With r2SCAN+rVV10 and PBEsol, we obtain for TlGdSe2 [R-3m] a static dielectric constant ε0 of 22.
Calculations on Ba4Cu2Sc2O9 [Fmmm] (partner: Ag(001)) with a learned potential, on a structure that it relaxed and DFT didn't yield an adhesion work with the silver (001) surface predicted by a machine-learned interatomic potential on its own optimized geometry, without DFT optimization of 0.95 J/m^2, a wetting ratio with the silver (001) surface predicted by a machine-learning force field on a geometry optimised by that force field and not by DFT of 0.36 and a ML-potential excess energy per unit area of the interface with Ag(001) (relaxed with the same potential only, not with DFT) of 1.43 J/m^2.
With r²SCAN, we obtain for ScMoGe [P4/nmm] a Vzz at the Sc nucleus of -1.67 ×10²¹ V/m², an EFG asymmetry parameter η at the Sc site of 0.00, a Sc NQCC (absolute value) of 8.86 MHz, a maximum scandium nuclear quadrupole resonance (NQR) frequency of 1.90 MHz, a Vzz at the Ge nucleus of -2.49 ×10²¹ V/m² and an EFG asymmetry parameter η at the Ge site of 0.00.
With r²SCAN, we obtain for Hf3Zr2C2 [Cm] a ΔHf of -0.7 eV atom⁻¹.
Calculations on Sr3GdB3N6 [R-3m] with an estimate of Ce³⁺'s light (PBEsol ΔSCF and a learned potential's force constants) yield an estimated Stokes shift for trivalent cerium of 0.24 eV and an estimated PL linewidth of each Ce(III) doublet component at room temperature of 217 meV.
With r²SCAN, we obtain for the (100) surface of Zn3Sb4O6F6 [I-43m] (ending in half a plane of O2F2 over 2 Sb) an occupied surface-state energy referenced to the valence band top of 0.21 eV and an azimuthally averaged tensile surface stress of 1.1 N/m.
Calculations on Fddd TiSi2(001) on R-3m Bi2Se3(0001) with r2SCAN+rVV10 with HSE06 band edges (remark: this method failed a lab check: a barrier's change between two metals on one substrate) yield a p-type SBH of 1.28 eV.
With r²SCAN, we obtain for recoil-free γ-ray resonance absorption by tin-119 in LaMg5Sn2 [Immm, No. 71] an isomer shift (IS) at the Sn site relative to CaSnO3 or SnO2 of 1.93 mm/s, a nuclear quadrupole splitting of Sn of -0.55 mm/s, a Vzz at the Sn nucleus of 6.38 ×10²¹ V/m² and an EFG asymmetry parameter η at the Sn site of 0.46.
Calculations on glassy SiBOxNy (Si:B = 92:8, O:N = 8:92) with r2SCAN+rVV10 (remark: a learned potential made the glass) yield a material density of 2.965 g/cm3, a Young's modulus (Y) of 245.768 GPa, a mean cation coordination number of 3.930, a bond length (mean) of 1.719 Å and a formation energy of -1.181 eV atom⁻¹.
Calculations on a neutral Ta-on-Al antisite defect (TaAl) (site 1 of 2) in TaPt12Al3 [P4/mmm, No. 123] (32-atom cell) with r2SCAN+SOC yield an electronic DOS in a window of about ±0.4 eV centered on the Fermi energy of 0.351 states/eV per atom.
With GGA-PBEsol, we obtain for ZnTi5N6 [C2/m, No. 12] a ΔHf of -1.6 eV atom⁻¹.
With HSE06+D3(BJ), we obtain for Ta2Sn2S7Se [P3m1, No. 156] (+0.75% uniaxial strain along [11-20]) a calculated band gap of 0.0 eV.
With r²SCAN, we obtain for NbVPt2 [P4/mmm, No. 123] an imaginary dielectric function ε2 (interband only) at 3 eV of 19 and an imaginary dielectric function ε2 (interband only) at 5 eV of 12.
With r2SCAN+rVV10, we obtain for glassy AlScOxNy (Al:Sc = 90:10, O:N = 73:27) (remark: a learned potential made the glass) a mean Born effective charge of aluminum of 2.70 e, a mean Born effective charge of nitrogen of -2.31 e, a mean Born effective charge of oxygen of -2.03 e and a mean Born effective charge of scandium of 3.44 e.
Calculations on NbIr2Cu3Al2 [P3m1] with rSCAN (remark: doubtful: it includes the strain energy of another functional's geometry) yield a ΔHf of -0.3 eV atom⁻¹.
With r²SCAN, we obtain for Ti3TaIr2 [P4/mmm, No. 123] a DOS at EF with SOC of 0.64 per eV per atom and an atomisation energy per atom including spin-orbit effects of 6.37 eV atom⁻¹.
Calculations on Mg4AuGa [R-3m, No. 166] with r²SCAN yield a dNN(Mg–Au) of 2.77 Å and a dNN(Mg–Ga) of 2.78 Å.
With r2SCAN with HSE06 band edges, we obtain for substitutional Al on the Sn site (AlSn) in Ca6SnO8 [Fm-3m, No. 225] (remark: further charges may be stable) an emission linewidth at room temperature for electron capture by the 0 charge state of 0.72 eV.
With r²SCAN, we obtain for BaNi [Cmcm] a ΔHf of 0.1 eV atom⁻¹.
With r²SCAN, we obtain for Sr2Au4Zn3Sn [P-4m2, No. 115] an unscreened free-carrier plasma energy ħω_p of 4.58 eV, a minimum Drude plasma frequency over polarization directions of 3.41 eV, a first (lowest) plasmon energy of 9.74 eV, a −Re(ε)/Im(ε) at a wavelength of 633 nm of 0.77, a solar-weighted absorptance of an optically thick sample of 28 % and a T_vis of a 10 nm film of 25 %.
With HSE06 with spin–orbit coupling, we obtain for hole carriers in MgTa2S4 [Imm2, No. 44] a S (300 K, doping 1e+18 cm⁻³) of 418 uV/K, a S (300 K, doping 1e+19 cm⁻³) of 226 uV/K, a S (300 K, doping 1e+20 cm⁻³) of 80 uV/K and a S (300 K, doping 1e+21 cm⁻³) of 29 uV/K.
Calculations on CdCl2(0001) on trigonal Pr2O3(0001), coincidence cell 2 with r2SCAN+rVV10 yield a W_sep of 0.246 J/m^2, a shortest interfacial contact distance of 3.12 Å and an interface dipole of -0.0356 eV.
With HSE, we obtain for a complex of substitutional Y on the Hf site and substitutional Y on the Hf site (YHf–YHf) in o-hafnium dioxide [Pca2_1, No. 29] a charge-state transition level (0/-2) referenced to the VBM of 0.81 eV and a charge-state transition level (0/-2) under the CBM of 5.28 eV.
With r²SCAN, we obtain for EuAsO2Cl [P2_1/m, No. 11] an average Eu Bader charge of 1.62 e, an average As Bader charge of 1.73 e, an average O Bader charge of -1.27 e and an average Cl Bader charge of -0.80 e.
Calculations on Ir2PdGa3 [P4/mmm, No. 123] with r²SCAN yield a DOS at EF with SOC of 0.22 per eV per atom.
Calculations on YMo6Se8 [R-3, No. 148] with r²SCAN yield an average QTAIM atomic volume of Y of 16.2 Å3, an average QTAIM atomic volume of Mo of 14.2 Å3 and an average QTAIM atomic volume of Se of 26.0 Å3.
Calculations on Sr2EuBiO6 [R-3] with HSE yield a calculated band gap of 3.3 eV.
With r²SCAN, we obtain for Heusler DyPd2In (remark: metallic, and in good metals electrons carry most of the heat) a ratio of bulk modulus to shear modulus of 3.32, a longitudinal wave velocity of 3.91 km s⁻¹, a transverse acoustic velocity of 1.81 km s⁻¹, a vm of 2.04 km s⁻¹, a characteristic Debye temperature Θ of 227 K and a minimum lattice thermal conductivity κ_min of 0.59 W/(m·K).
With PET-OMat-S (machine-learned potential), we obtain for WCoAl5 [P4/mmm, No. 123] a bulk modulus K of 136 GPa.
With r2SCAN+rVV10, we obtain for AuPS2 [Cm] a C11 of 37.9 GPa, a C12 of 19.9 GPa, a C13 of 21.4 GPa, a C22 of 137 GPa, a C23 of 38.2 GPa and a C33 of 63.3 GPa.
With r2SCAN and r2SCAN+rVV10, we obtain for GeI2 (germanium(II) iodide) [P6_3mc, No. 186] a largest linear electro-optic coefficient of 1.34 pm/V, a max. electro-optic FOM (n³r) of 22.4 pm/V and a maximum n³r/ε with ε along the applied field of 1.76 pm/V.
With HSE, we obtain for Ca5Li [P-1, No. 2] a calculated band gap of 0.0 eV.